Calculated properties

crystal, method, spin moment of nickel [μ_B], experimental value
CaCu5-type lanthanum pentanickel, DFT-LDA, 0.08, -
L12 trinickel aluminide, HSE06 hybrid DFT, 0.57, "ordered moment = 0.075 μB (cubic Cu3Au type (L1_2), for Ni, magnetisation)"
wolframite-type nickel tungsten oxide, PBE0, 1.72, "ordered moment = 2.25 μB (for Ni, by neutron diffraction, on a single crystal)"